Computed values

Within r2SCAN+U, AsCoCrO5 (space group C2/c, no. 15) is found to have a ρ of 4.76 g/cm3. Within revTPSS, CuAu-ordered GaAlN2 (space group P-4m2) is found to have a computed direct band gap of 2.676 eV. Within DFT (PBEsol), Co6TaTi (space group P-6m2, no. 187) is found to have a lowest q = 0 optical phonon frequency ν_opt (minus sign if imaginary) of 124.1 1/cm, a phonon resistivity ρ_ph perpendicular to c at T = 300 K of 19.70 micro-ohm cm, an e-ph resistivity at 300 K (I ∥ c) of 17.79 micro-ohm cm, an electron-phonon coupling constant λ of 0.287 and an electron mean free path λ (300 K) of 5.324 nm. Within r2SCAN+U, Cs2F6KTi (space group Immm, no. 71) is found to have a ρ of 4.11 g/cm3 and a formation energy with respect to competing phases of -47 meV/atom. Within r2SCAN+U, iron dioxide (FeO2) (space group I-42d, no. 122) is found to have a max. atomic moment of 2.98 μ_B, a magnetization of 0.00 T and an energy gain of the FM state over the most stable alternative spin configuration of -148 meV per magnetic atom. Within r2SCAN+rVV10, Br6Cs2HgPd (space group I4/mmm, no. 139) is found to have a volume of 33.2 Å^3/atom. Within r2SCAN meta-GGA, Tl6Si2O7 (space group R-3) is found to have a magnetization M of 0.00 Bohr magnetons per atom. Within r2SCAN meta-GGA, potassium peroxide (K2O2) (space group P-62m, no. 189) (remark: without LO-TO splitting) is found to have a top zone-centre optical mode of 854 1/cm. In experiments on K2O2 (Cmce), the highest zone-centre phonon is 762 cm⁻¹ (powder, Raman). Within DFT (PBEsol), Al2InNP2 (space group I-4m2, no. 119) (remark: without LO-TO splitting) is found to have a top zone-centre optical mode of 484 1/cm. Within PBEsol+DMFT at 600 K, CaCu3Ru4O12 (space group Im-3) (double counting: following, kelvin: 600) is found to have a minimum of the magnetic-ion character at the VBM and at the CBM (DMFT, 0 if gapless or if the gap is set by a wide band) of 0.0 %. Cs2O6SiTe (space group P-31c, no. 163) was studied in r2SCAN+rVV10, where its magnetization M equals 0.00 Bohr magnetons per atom. Within DFT (PBEsol), indium vanadate (InVO4) (space group I41/amd, no. 141) is found to have an optical permittivity ε_opt of 4.88, a lowest zone-center optical phonon frequency of 31 1/cm, a highest Γ-point phonon frequency including LO–TO splitting of 933 1/cm and a width of the negative-permittivity region between 770 and 1250 cm⁻¹ of 145 1/cm. OsIrAl2 (space group Fm-3m) was studied in r2SCAN meta-GGA, where its intrinsic resistivity at 300 K equals 4.9 micro-ohm cm. Within r2SCAN meta-GGA, AlIr2Mn2 (space group I4/mmm, no. 139) is found to have a stabilisation energy of non-collinear magnetic order with respect to the lowest-energy collinear order of 4.8 meV per magnetic atom, a stabilisation energy of non-collinear magnetic order at fixed crystal structure of 4.0 meV per magnetic atom, a noncoplanar stabilization energy relative to the most stable coplanar or collinear spin configuration of 0.0 meV per magnetic atom, an energy lowering from the trial's own spin structure to the most stable one found, whether collinear or non-collinear of 4.8 meV per magnetic atom, an angle between the closest noncollinear magnetic moments of 118 ° and a net moment per magnetic atom from an unconstrained noncollinear calculation of 0.00 μ_B. Within r2SCAN meta-GGA, AsGaOs4Ti2 (space group P4/mmm, no. 123) is found to have a computed VBM–CBM gap of 0.00 eV. europium(II) fluoride (EuF2) (space group Fm-3m, no. 225) was studied in r2SCAN meta-GGA, where its ρ equals 6.44 g/cm3, its formation energy with respect to competing phases equals -79 meV/atom and its cohesion energy equals 5.40 eV per atom. When it is measured, the density is 6.5 g/cm³ (cubic). Within DFT (PBE), a Si_i^{×} center in ordered Ge2.5Si0.5N4 (space group I-4, no. 82) (supercell of 28 atoms) is found to have a maximum displacement of a host atom from its unrelaxed position of 1.016 angstrom. Lu6WO12 (space group R-3) was studied in r2SCAN meta-GGA, where its formation energy per atom equals -3.60 eV per atom. CaNiSi2 (space group Cmcm, no. 63) was studied in r2SCAN+rVV10, where its computed VBM–CBM gap equals 0.00 eV. CaO9Sr4 (space group I4/mmm, no. 139) was studied in HSE06 hybrid DFT (remark: without LO-TO splitting), where its top zone-centre optical mode equals 1024 1/cm. Within PBE+D3(BJ), a 2D slab of MoSTe (space group R3m, no. 160) (5-layer) is found to have an energy of cleavage of 0.87 J m⁻². Within r2SCAN meta-GGA, Ca9P (space group P-3m1, no. 164) is found to have a minimum plasma energy over polarizations of 1.27 eV, an α_sol (flat surface) of 42 %, a localized surface plasmon resonance quality factor −ε_1/ε_2 at 800 nm of 0.88, a spectral reflectance at 800 nm of 64 %, a T_vis (daylight, 10 nm thick film) of 61 % and a reflectance difference between polarizations at 800 nm of 1 points. GaBP2 (space group P3m1) was studied in HSE06@PBE, where its computed VBM–CBM gap equals 1.01 eV. LiP4Ti3 (space group C2/m, no. 12) was studied in r2SCAN meta-GGA, where its ρ equals 3.56 g/cm3, its cohesion energy equals 4.70 eV per atom and its DOS at the Fermi level equals 0.428 per eV per atom.